Simulation summary

We ran HSE on triclinic Cu2NiSe4 in P-1 and found that its calculated bandgap is 0.00 eV.

When tetragonal Ba2TaO4 in I4/mmm is calculated with r²SCAN, the calculated bandgap is 0.00 eV.

We ran DD-r²SCANH on hexagonal CaSO4 in P6222 and found that its calculated bandgap is 10.41 eV.

We ran HSE on trigonal Sc3NS2 in P-3m1 and found that its calculated bandgap is 0.00 eV.

When cubic Ba2Sr6Ag in Fm-3m is calculated with r²SCAN, the calculated bandgap is 0.00 eV.

We ran HSE on triclinic Nd2W2O7(TeO3)2 in P-1 (remark: 4f levels left out) and found that its calculated bandgap is 4.57 eV.

We ran MN15-L on tetragonal KMgBi in P4/nmm (at 4 GPa) and found that its calculated bandgap is 0.99 eV. Experiment gives KMgBi (P4/nmm) at ambient pressure a band gap of 0.02 eV (single crystal, 5.2 K, scanning tunnelling spectroscopy).

We ran r²SCAN on NaHgPO4 in Cmcm and found that its calculated bandgap is 2.20 eV.

We ran evGW0@r²SCAN on orthorhombic CaAg2GeS4 in I222 (-0.75% uniaxial strain along [100]) and found that its calculated bandgap is 1.59 eV.

We ran HISS on a 2D sheet of trigonal Ac2SiBr2 in P-3m1 (3 layers) and found that its calculated bandgap is 1.00 eV.

We ran HSE on monoclinic Rb3Ge2Br7 in P21/c and found that its calculated bandgap is 3.62 eV.

When monoclinic CsKMgCl4 in P21/m is calculated with HSE, the calculated bandgap is 6.39 eV.

We ran r²SCAN+U on Ca2MgCrO6 in P21/c and found that its calculated bandgap is 0.99 eV.

We ran HSE on orthorhombic Cs2Na2HfSe4 in C222 and found that its calculated bandgap is 3.39 eV.

We ran HSE on elpasolite K2NaFeF6 and found that its calculated bandgap is 5.30 eV.

We ran r²SCAN on FePd3Cu2 in Cmmm and found that its calculated bandgap is 0.00 eV.

We ran rSCAN on tetragonal Zr9Pd11 in I4/m and found that its calculated bandgap is 0.00 eV.

We ran r²SCAN on Ti4AuC2 in Cmcm and found that its calculated bandgap is 0.00 eV.

We ran GGA-PBEsol on tetragonal Hf2CN in P4/nmm and found that its calculated bandgap is 0.00 eV.

When orthorhombic TaPd6Cu5 in Cmmm is calculated with r²SCAN, the calculated bandgap is 0.00 eV.

When SrCu3Mn4O12 in Im-3 is calculated with r²SCAN+U+rVV10, the calculated bandgap is 0.48 eV.

When hexagonal CoO in P63mc is calculated with r²SCAN (remark: not the ground state), the calculated bandgap is 0.00 eV.

When cubic CdIn2S4 is calculated with AM05, the calculated bandgap is 1.22 eV. In the lab, it shows a band gap of 2.3 eV (spinel).

We ran r²SCAN+D3(BJ) on trigonal InGa3P4 in P3m1 and found that its calculated bandgap is 1.29 eV.